First-principles data

Cs$_2$ThCl$_6$ (P$\bar{3}$m1, No. 164)
functional: r2SCAN+rVV10
phonon entropy S$_{ph}$(50 K): 91.8 J/(mol K)
phonon entropy S$_{ph}$(100 K): 195.3 J/(mol K)
phonon entropy S$_{ph}$(200 K): 328.5 J/(mol K)
phonon entropy S$_{ph}$(298 K): 413.1 J/(mol K)
phonon entropy S$_{ph}$(600 K): 567.0 J/(mol K)
phonon entropy S$_{ph}$(1000 K): 680.4 J/(mol K)

Hf2CoPd3Ge3 (Amm2)
functional: PBEsol+DMFT
electronic specific heat coefficient: 12.870 mJ/(mol K²)

La$_2$NiZn$_3$Ge$_4$ (P$\bar{4}$m2, No. 115)
functional: DFT-r2SCAN
energy above the convex hull: 63 meV/atom
cohesive energy: 3.80 eV per atom
Fermi-level density of states: 0.33 per eV per atom
bare linear specific-heat coefficient γ$_b$: 7.7 mJ/(mol K²)
crystal density: 7.19 g/cc

MgRhPdAl (F$\bar{4}$3m, No. 216)
functional: DFT-r2SCAN
energy above the convex hull: 78 meV/atom
cohesive energy: 4.57 eV per atom
Fermi-level density of states: 0.39 per eV per atom
bare linear specific-heat coefficient γ$_b$: 3.64 mJ/(mol K²)
crystal density: 7.61 g/cc

InGaAl3Sb5 (Imm2)
functional: PET-OMAD-S (machine-learned potential)
lowest ω$_{opt}$(Γ) (< 0 if imaginary): 39.83 cm-1
average linear thermal expansion coefficient at 300 K: 1.150 ppm/°C
thermodynamic Grüneisen parameter γ$_{th}$ at 300 K: 0.129
heat capacity at 300 K under constant pressure: 232.7 J/(mol K)
entropy at 298.15 K: 372.7 J/(mol K)

LaCoIn$_4$ (Cmcm, No. 63)
functional: PBEsol+DMFT
electronic specific heat coefficient: 8.040 mJ/(mol K²)

Ga$_8$BiAs$_7$ (F$\bar{4}$3m, No. 216)
functional: DFT-r2SCAN
volume V at T = 300 K: 23.99 Å3/atom
crystal density (300 K): 5.59 g/cc
B$_{static}$: 66 GPa
bulk modulus (0 K): 65 GPa
bulk modulus (300 K): 64 GPa
heat capacity C$_p$ at 300 K: 376 J/(mol K)

FeB$_4$ (P6$_3$/mmc, No. 194)
functional: PBEsol+DMFT
electronic specific heat coefficient: 9.135 mJ/(mol K²)
experiment: FeB4 (Pnnm): Sommerfeld coefficient = 10.2 mJ/(mol K²) (from the specific heat)